[r2SCAN+rVV10] Ag2HgSnSe2S2 (P1, no. 1): lowest energy change on exchanging the positions of two dissimilar atoms = 0.20 eV
[DFT (r2SCAN)] Ra2LaSbO6 (Fm-3m, no. 225): V/N = 16.7 Å³/atom
[DFT (r2SCAN)] TaNb6 (I4/mmm), +2.4% biaxial strain in the (001) plane: relative change in the (001) interplanar spacing = -2.883 %
[DFT (r2SCAN)] KSr2TcO5 (potassium strontium technetium oxide) (Immm, no. 71): V/N = 15.2 Å³/atom
[DFT (r2SCAN)] amorphous Ta91Y9 oxide (remark: a learned potential made the glass): εs = 18.610
[BLYP] In2Al2N3As (Pm, no. 6), -1% biaxial strain in the (001) plane: V/N = 16.6 Å³/atom
[DFT (r2SCAN)] Ca-Be compound CaBe13 (Fm-3c, no. 226): high-energy cut-off of the phonon spectrum = 89 meV
[DFT-PBEsol] Hg3Zn3Se3STe2 (Cm, no. 8): formation energy per atom = -0.35 eV per atom
[DFT (r2SCAN)] Ga4Al2P3As3 (P-4m2, no. 115), +4.5% uniaxial strain along [100]: lattice constant c = 16.34 Å, mass density = 4.084 g/cm^3, average nearest-neighbor distance = 2.408 Å, shortest bond length from As to its first coordination sphere = 2.437 Å, longest As–neighbour distance in the first coordination sphere = 2.476 Å, average transverse strain = -1.036 %
[r2SCAN+rVV10] YbIn2Se4 (Cccm): B/G ratio = 2.19, speed of sound (longitudinal) = 3.18 km/s, vt = 1.70 km/s, average speed of sound = 1.90 km/s, T_Debye = 189 K, glass limit of κ_lat = 0.41 W/(m·K)
[r2SCAN+rVV10] C12H22N4O2 (Fdd2, no. 43): electron effective mass = 5.10 mₑ
[r2SCAN+rVV10 with HSE06 band edges] ordered Cd0.5Zn0.5Se (P-4m2, no. 115), Li_Zn: (0/-1) defect level above the top of the valence band = 0.08 eV, (0/-1) defect level below the bottom of the conduction band = 1.76 eV
[DFT (r2SCAN)] wurtzite zinc oxide (P6_3mc, no. 186), v_O-Cu_Zn complex: binding energy Eb (Cu_Zn⁰ + v_O⁺² -> (Cu_Zn-v_O)⁺², isolated defects minus complex) = 0.68 eV, binding energy Eb (Cu_Zn⁰ + v_O⁺¹ -> (Cu_Zn-v_O)⁺¹, isolated defects minus complex) = 1.02 eV
[DFT (r2SCAN)] Mg-Zr-Au compound MgZrAu (P6_3/mmc, no. 194): 400–700 nm absorption cross section per volume of a sphere in water in the small-particle limit = 15 μm²/μm³, 700–1350 nm absorption cross section per volume of a sphere in water in the small-particle limit = 7.2 μm²/μm³
[DFT (r2SCAN)] γ′-tetracobalt nitride, +1% uniaxial strain along [111]: total magnetic moment per atom = 1.35 Bohr magnetons per atom
[DFT (r2SCAN)] YAgZnF6 (yttrium silver zinc fluoride) (P-31c, no. 163): silver 4d occupation number per atom = 10, centre of gravity of the occupied Ag 4d states with respect to the top of the valence band = -0.57 eV, yttrium 4d occupation number per atom = 0.9, centre of gravity of the occupied Y 4d states with respect to the top of the valence band = -4.63 eV, zinc 3d occupation number per atom = 10, centre of gravity of the occupied Zn 3d states with respect to the top of the valence band = -4.43 eV
[r2SCAN+rVV10+SOC] Li2PbGeS4 (I-42m): formation energy per atom = -0.98 eV per atom
[DFT (r2SCAN)] Cs13Rb (R-3): V/N = 122.0 Å³/atom
[r2SCAN with spin–orbit coupling] SrCu2SiSe4 (I222, no. 23), hole carriers (remark: The undoped crystal's own electrons and holes change the coefficient by 10 μV/K or more up to 10¹⁸ per cm³ at 900 K, and the second set's often at heavier doping and lower temperature too. Those values hang on the gap, and on giving electrons and holes the same relaxation time. r2SCAN usually makes a gap too narrow. HSE06 gives these bands a gap of 1.31 eV): thermopower S with 1e+18 carriers/cm³ at 900 K = 287 μV K⁻¹, thermopower S with 1e+19 carriers/cm³ at 900 K = 338 μV K⁻¹, thermopower S with 1e+20 carriers/cm³ at 900 K = 162 μV K⁻¹
[r2SCAN+rVV10 with HSE06 band edges] Pnma YAlO3(100) on Pca21 HfO2(110): Ev(YAlO3) - Ev(HfO2) = -0.44 eV, Ec(YAlO3) - Ec(HfO2) = 0.87 eV
[DFT (r2SCAN)] Ca4Bi6O13 (calcium bismuth oxide) (Amm2, no. 38): me*[100] = 0.14 mₑ, electron effective mass me* along the c direction = 1.8 mₑ
[DFT (r2SCAN)] Sr-Au-Zn compound SrAu9Zn2 (I4_1/amd, no. 141): Fermi-level DOS including spin-orbit effects = 0.32 per eV per atom
[hybrid DFT (HSE06)] CdSeTe (Te fraction 0.9) (P6_3mc, no. 186), random substitutional alloy: calculated Eg^SOC = 1.30 eV, calculated band-gap bowing = 0.63 eV
[r2SCAN+SOC] Ca-In compound Ca5In2 (C2/c, no. 15): D(E) averaged from about 0.4 eV below to about 0.4 eV above EF = 0.566 states/eV per atom
[DFT (r2SCAN)] La2Sc2Ge2H (I4/mmm, no. 139): V/N = 22.2 Å³/atom
[r2SCAN+D3(BJ)-ATM] MgHg2ZnTe4 (magnesium mercury zinc telluride) (R3m, no. 160): calculated VBM–CBM gap = 0.55 eV
[DFT (r2SCAN)] LaZnAl2 (Pnma): average atomic basin volume of lanthanum from Bader analysis = 24.5 Å³, average atomic basin volume of zinc from Bader analysis = 24.8 Å³, average atomic basin volume of aluminum from Bader analysis = 19.9 Å³
[DFT (r2SCAN)] Fe4Pd3Pt (Pmma): average atomic basin volume of iron from Bader analysis = 10.8 Å³, average atomic basin volume of palladium from Bader analysis = 16.1 Å³, average atomic basin volume of platinum from Bader analysis = 18.5 Å³
[DFT (r2SCAN)] Nb-Ir-In compound Nb3Ir2In3 (P-62m, no. 189): electric field gradient Vzz at Nb = 15.1 ×10²¹ V/m², (Vxx − Vyy)/Vzz at the Nb site = 0.28, Nb quadrupolar coupling magnitude = 116 MHz, highest zero-field quadrupole resonance frequency of the Nb nuclei = 19.3 MHz, electric field gradient Vzz at In = -11.4 ×10²¹ V/m², (Vxx − Vyy)/Vzz at the In site = 0.55
[DFT (r2SCAN)] Ag5Pb2O6 (P-31m): V/N = 15.2 Å³/atom; vs experiment: volume 15.13 Å³/atom (diffraction)
[DFT (r2SCAN)] verbeekite (palladium diselenide): formation energy per atom = -0.32 eV per atom
[DFT (r2SCAN)] Sc-Ru-Sn compound Sc2Ru3Sn (P-3m1, no. 164): calculated Eg^SOC = 0.00 eV